Computed values

Formula, Space group, Case, observed, Functional, Remark, Theoretical band gap [eV]
pyrochlore samarium stannate, -, -, -, DFT-HSE06, 4f levels left out, 4.51
ZnHgCd2Se4, "Amm2, #38", -, -, DFT-r2SCAN, -, 0.58
InNa3K2O4, "Pnnm, #58", -, -, DFT-HSE06, -, 3.51
AlIr2Mn, "Fm-3m, #225", on the lattice of MnCo2Al, -, r²SCAN+rVV10, -, 0.00
PdRb2F3Cl, "Amm2, #38", +6.75% shear strain between [001] and [010], -, TASK, -, 2.39
TaVW, Imma, -, -, DFT-r2SCAN, -, 0.00
Cr2Mg3Si3O12 garnet, -, -, -, DFT-HSE06, -, 5.59
Co2RaF6, "P-31m, #162", -, -, DFT-HSE06, -, 4.85
C11H12O2, "P-1, #2", -, -, r²SCAN+rVV10, -, 3.35
Mg4SSe3, Cm, -, -, DFT-HSE06, -, 3.74
VLi2NaO4, "I-42m, #121", -, -, DFT-HSE06, -, 5.43
CuBa2O3, "Immm, #71", -, -, DFT-r2SCAN, -, 0.94
Zn2CuF5, "Cmcm, #63", -, -, r²SCAN0, -, 3.22
HfSSe, "P6_3mc, #186", -0.75% uniaxial strain along [1-100], -, GW (G0W0 from r²SCAN), -, 1.65
CoNiCu2, P-6m2, "(11-20) surface, 7.4 Å film", -, DFT (LDA), -, 0.00
C2H9CoNO7P2, "P-1, #2", -, -, DFT-HSE06, -, 4.98
Ag3CsCl4, "Cmmm, #65", -, -, DFT-HSE06, -, 2.27
Ge2ON2, Cmc21, -, -, GW (G0W0 from r²SCAN), -, 5.04
MnCo2Ge, Fm-3m, +0.8% uniaxial strain along [111], "unstrained MnCo2Ge (L21 Heusler, Fm-3m): band gap 0 eV (metallic, no gap)", PBEsol+DMFT, -, 0.00
AuCsTeSe2, "C2/c, #15", "(001) slab, 14.5 Å film", -, OFR2, -, 1.53
HfCuCsSe2S, "Cmcm, #63", -, -, DFT-HSE06, -, 1.35
CuCo2Fe3P6O24, "R3, #146", -, -, DFT-HSE06, -, 1.65
GeSiO4, "I4_1md, #109", "+2% uniaxial strain along [110], other dimensions held", -, DFT-HSE06, -, 5.06
NpScCsSe5, "Cmcm, #63", -, -, DFT-HSE06, -, 1.14
zirconium disulphide, "P2_1/m, #11", -, ZrS2 (phase not stated): band gap 1.68 eV (indirect), DFT-HSE06, -, 1.84
Al3Zn2Au8, "Cmmm, #65", -, -, DFT-r2SCAN, -, 0.00
BaS3, P21212, -, "BaS3 (P-421m): band gap 2.51 eV (nanostructure, diffuse reflectance)", GW (G0W0 from r²SCAN), -, 2.46
V4SiTe4Se4, "F-43m, #216", -, -, DFT-r2SCAN, -, 0.00
Sc2Pt2BiSb, P-4m2, -, -, DFT-HSE06, -, 0.52
SnGe3O8, "C2/m, #12", +1% uniaxial strain along [100], -, HSE06@PBE, -, 3.11
GaZn3Hf2, "Pmm2, #25", -, -, DFT-r2SCAN, -, 0.00
HgPbSe2, "P3m1, #156", -, -, DD-r²SCANH with spin-orbit coupling, -, 0.91